Simulation summary

[TM] cubic spinel CuCr2O4: density of states within about 0.4 eV of the Fermi level = 0.508 states/eV per atom, spin polarisation near the Fermi level = 99.02 %, largest spin moment on one atom = 2.637 μB; vs measured: CuCr2O4 (Fddd): ordered moment 2.61 μB (for Cr, 2 K, neutron powder diffraction)